Simulation summary

## Sc2Au intermetallic in Pnma, no. 62, (001) face
r²SCAN results
work function Φ: 3.0 eV

## BiSbSe2Te, isolated sheet, 2L, parallel, top-layer Se over bottom-layer Sb
DFT-LDA results
remark: doubtful: it includes the strain energy of another functional's geometry
bilayer binding energy: 0.218 J/m2

## LaInBi2 intermetallic in Cmcm, no. 63
r²SCAN results
mass per unit volume: 8.43 g cm⁻³
energy above the convex hull of competing phases: 19 meV per atom
cohesive energy E_c: 3.40 eV per atom
density of states at the Fermi level: 0.30 per eV per atom

## 400 nm Ga20In16N36 layer (doping level 1E17/cm³) containing Ba impurities
VASP (PBE) results
defect level above the VBM: 0.7089 eV
Voc: 1.48 V
PCE: 17.3 %

## α-MgH2 in P42/mnm
r²SCAN results
r2SCAN-calculated ε_inf: 3.63

## LiCrMo2O8 in P2
r2SCAN+U results
net magnetic moment μ: 0.0 μ_B/atom

## lanthanum nickel palladium iodide (La2NiPdI) in Cm, no. 8
r²SCAN results
net magnetic moment μ: 0.0 μ_B/atom

## α-gallium oxide in R-3c, no. 167
r²SCAN results
rigidity modulus: 104 GPa
Young modulus: 271 GPa
experiment: Ga2O3 (R-3c): Young's modulus = 283.4 GPa (film, (0001) face, nanoindentation); Ga2O3 (β, C2/m): shear modulus = 88 GPa (298 K, Voigt average of measured single-crystal stiffnesses)

## Ca4N2IBr in R-3m, no. 166
r²SCAN results
static dielectric constant ε_0: 13

## V2Ru4BeAs in P4/mmm
r²SCAN results
mass per unit volume: 9.60 g cm⁻³
cohesive energy E_c: 5.55 eV per atom
density of states at the Fermi level: 0.12 per eV per atom

## beta-Sn in I41/amd, at 6 GPa
r²SCAN results
computed band-gap energy: 0.0 eV
experiment: Sn (I41/amd) at ambient pressure: band gap = 0 eV (a metal, no gap)

## Ag2CuAl intermetallic in I-4m2, no. 119
SevenNet-l3i5 (machine-learned potential) results
cell volume per atom: 16 Å³/atom

## cobalt ruthenium oxide (Co2RuO4) in Imma, no. 74
r²SCAN results
formation enthalpy: -1.2 eV per atom

## Ba2AsI in R-3m, no. 166
r2SCAN+rVV10 results
net magnetic moment μ: 0.0 μ_B/atom

## Pa2USn in P4/mmm
r²SCAN results
largest atom-resolved magnetic moment: 1.83 Bohr magnetons
μ_0M_s: 0.00 T
absolute spin polarisation at the Fermi level: 0.0 %
ferromagnetic stabilization energy relative to the lowest competing magnetic order: -88 meV per magnetic atom

## Cs3Sn2H4F7 in C2/m
r2SCAN+rVV10, calibrated results
δ_IS(¹¹⁹Sn): 0.89 mm/s